{"formula": "Ga2 Ni1 Y1", "sg": "Cmcm", "xc": "r²SCAN", "volume [Å^3/atom]": 17.1, "experiment": "volume 17.18 Å³/atom (diffraction)"}
{"formula": "monolayer h-BN/Ti(10-10)", "xc": "r2SCAN+rVV10 with HSE06 band edges", "n-type Schottky barrier height [eV]": 1.778, "p-type Schottky barrier height [eV]": 3.843}
{"formula": "Ba5 Ce4 O15 Zr1", "sg": "C2/m", "xc": "HSE", "density [g/cm3]": 6.37, "formation energy ΔEcp relative to the most competing phases [meV/atom]": 9}
{"formula": "Co4 Ir4 Rh1 Ti3", "sg": "P2/m", "xc": "GGA-PBEsol", "volume [Å^3/atom]": 12.7}
{"formula": "As5 Ga3 In3 P1", "sg": "R3", "case": "under uniaxial strain of +0.5% in the [0001] direction", "xc": "HSE", "calculated Eg (direct) [eV]": 0.474}
{"formula": "Br7 Na1", "sg": "P-1", "xc": "r2SCAN+rVV10", "effective electron mass at 6° to the c direction [m₀]": 0.32, "effective mass of electrons (13° from the normal to the a–c plane) [m₀]": 5.4, "me* (27° from [1−10]) [m₀]": 14}
{"formula": "Cr2 Mn1 O6 V1", "sg": "P1", "xc": "r2SCAN+U", "occupation n_2p per O atom": 5.0, "band center ε_2p − E_VBM of occupied O states [eV]": -4.56}
{"formula": "Fm-3m Li2Te(110) on Pnma NdRhO3(001)", "xc": "r2SCAN+rVV10 with HSE06 band edges", "remark": "4f levels left out", "band offset VBM(Li₂Te) − VBM(NdRhO₃) [eV]": 0.27, "band offset CBM(Li₂Te) − CBM(NdRhO₃) [eV]": 0.93}
{"formula": "orthorhombic LuMnO₃", "case": "600 K", "xc": "r2SCAN+U", "phononic part of the thermal conductivity for heat flow along the crystallographic a axis [W m-1 K-1]": 2.2, "lattice thermal conductivity along [010] [W m-1 K-1]": 2.8, "lattice thermal conductivity along the c axis [W m-1 K-1]": 2.5}
{"formula": "SrCaCuSb2", "sg": "Cmc21", "xc": "r2SCAN+rVV10", "modulus of rigidity [GPa]": 22.1, "Young's modulus of elasticity [GPa]": 56.7, "Poisson's ratio": 0.28, "density [g/cm3]": 5.13, "bulk modulus (K) [GPa]": 40.3, "universal anisotropy index A^U": 1.3}
{"formula": "C₈H₈Br₂", "sg": "P2₁/c", "xc": "HSE", "calculated lowest direct bandgap [eV]": 4.07, "calculated energy gap including spin-orbit interaction [eV]": 3.90}
{"formula": "O7 Si2 Tc1 Yb1", "sg": "C2", "xc": "r²SCAN", "distance to the convex hull [meV/atom]": 72, "cohesive energy [eV per atom]": 6.15, "density [g/cm3]": 5.60, "formation energy per atom including spin-orbit coupling [eV per atom]": -2.745}
{"formula": "C2 Hf1 N2 Ti3", "sg": "P4mm", "case": "(110) facet, d_slab = 10.9 Å", "xc": "r²SCAN", "work function φ [eV]": 3.23}
{"formula": "Ca2 Ga1 Ge3 Pt2", "sg": "Cm", "xc": "r²SCAN", "plasma frequency ωp [eV]": 4.54, "Fermi velocity vF (rms) [×10⁵ m/s]": 6.55, "resistivity–mean free path product (ρλ) [×10⁻¹⁶ Ω m²]": 16.6, "ωp,min [eV]": 4.25, "highest plasma frequency ωp in any direction [eV]": 4.79, "product of resistivity and electron mean free path along the most favourable axis [×10⁻¹⁶ Ω m²]": 15.1}
{"formula": "Ag1 La1 Zn1", "sg": "Pnma", "xc": "r²SCAN", "Vzz(Zn) [×10²¹ V/m²]": 5.16, "EFG asymmetry parameter η at the Zn site": 0.01, "Zn quadrupolar coupling constant CQ (absolute value) [MHz]": 15.2, "highest Zn NQR frequency [MHz]": 4.57}
{"formula": "CaV2O6", "sg": "C2/c", "xc": "r²SCAN", "bulk modulus divided by modulus of rigidity": 2.03, "longitudinal sound velocity vL [km s⁻¹]": 4.80, "transverse sound velocity [km s⁻¹]": 2.62, "mean sound speed [km s⁻¹]": 2.92, "Debye temperature (ΘD) [K]": 345, "lower limit of lattice thermal conductivity [W m-1 K-1]": 0.88}
{"formula": "Ba1 Ga1 Pt1 Sn2", "sg": "I4mm", "xc": "GGA-PBEsol", "elastic stiffness coefficient c33 [GPa]": 113.8, "elastic stiffness coefficient c44 [GPa]": 36.26, "direction-averaged Drude plasma frequency [eV]": 3.826, "Drude ħω_p (ab-plane component) [eV]": 3.622, "bare c-axis plasma frequency ωp,c [eV]": 4.204, "⟨ρλ⟩ (orientational average) [10⁻¹⁶ Ω m²]": 23.62}
{"formula": "Al5Se8", "sg": "F-43m", "case": "(001) surface, 5.2 Å film", "xc": "r²SCAN", "work function φ [eV]": 5.96}
{"formula": "Al1 N1", "case": "S_N-Zn_Al associate", "xc": "HSE", "remark": "shallow levels aren't counted", "highest thermodynamically stable charge state [e]": 1, "lowest stable charge state [e]": 0}
{"formula": "Li1 Na2 O4 Ta1", "sg": "Cm", "xc": "BLYP", "remark": "doubtful", "average electron effective mass [m₀]": 1.15}
{"formula": "C₁₃H₉ClO₄", "sg": "P2₁", "xc": "r2SCAN + spin-orbit coupling", "SOC-induced valence-band spin splitting [meV]": 0.00, "conduction-band spin splitting [meV]": 0.00}
{"formula": "Cd3 Pb1 S1 Se3", "sg": "Cm", "xc": "HSE", "calculated Eg [eV]": 1.78}
{"formula": "O6 Sn1 Sr2 Ti1", "sg": "Fm-3m", "xc": "r2SCAN+rVV10", "remark": "doubtful", "average electron effective mass [m₀]": 3.22}
{"formula": "Al1 F8 Sn2 Tl1", "sg": "P-1", "case": "119Sn Mössbauer spectroscopy", "xc": "r²SCAN", "Sn isomer shift relative to CaSnO₃ or SnO₂ [mm/s]": 3.56, "electric quadrupole splitting at the tin nucleus [mm/s]": 1.42, "Vzz(Sn) [×10²¹ V/m²]": -17.1, "EFG asymmetry parameter η at the Sn site": 0.16}
{"formula": "Ag2 Ba1 Pd3", "sg": "P6/mmm", "xc": "r²SCAN", "unscreened Drude plasma energy [eV]": 3.72, "minimum Drude plasma frequency over polarization directions [eV]": 3.49, "lowest plasmon frequency [eV]": 4.94, "width Δ(ħω) of the transparency band above the plasmon [eV]": 0.00, "plasmonic FOM (−Re ε/Im ε) at 633 nm": 0.03, "solar absorptance at zero transmittance [%]": 47}
{"formula": "C₂₅H₃₄O₃", "sg": "P1", "xc": "r2SCAN+rVV10", "C44 [GPa]": 7.4, "C55 [GPa]": 6.1, "C66 [GPa]": 3.8, "C14 [GPa]": -0.9, "C15 [GPa]": 1.2, "C16 [GPa]": -1.3}
{"formula": "C₇H₃OClF₂", "sg": "P-1", "xc": "r2SCAN+rVV10", "C11 [GPa]": 32.2, "C12 [GPa]": 4.5, "C13 [GPa]": 8.8, "C22 [GPa]": 19.0, "C23 [GPa]": 4.1, "C33 [GPa]": 38.6}
{"formula": "Ca6 Ge1 Pd2", "sg": "P-62m", "case": "(10-10) facet, d_slab = 20.1 Å", "xc": "HSE", "remark": "doubtful: it includes the strain energy of another functional's geometry", "γ_surf [J/m2]": 0.56}
{"formula": "PdAu2Ga6", "sg": "Immm", "xc": "r²SCAN", "volume [Å^3/atom]": 18.4}
{"formula": "Ca1 Pt1 Si3", "sg": "I4mm", "xc": "r²SCAN", "formation energy from the elements [eV per atom]": -0.68}
{"formula": "Ca1 Cu2 Ga5", "sg": "Immm", "xc": "r²SCAN", "PDOS(EF) of calcium 3d orbitals per eV per atom of Ca": 0.22, "PDOS(EF) of copper 3d orbitals per eV per atom of Cu": 0.084, "PDOS(EF) of gallium 4s orbitals per eV per atom of Ga": 0.071, "PDOS(EF) of gallium 4p orbitals per eV per atom of Ga": 0.23}
{"formula": "Cu2HgO4", "sg": "I41/a", "case": "interstitial Cu", "xc": "r2SCAN with HSE06 band edges", "remark": "further charges may be stable", "unpaired-spin count for q = +2": 1, "unpaired-spin count for q = +1": 0.00}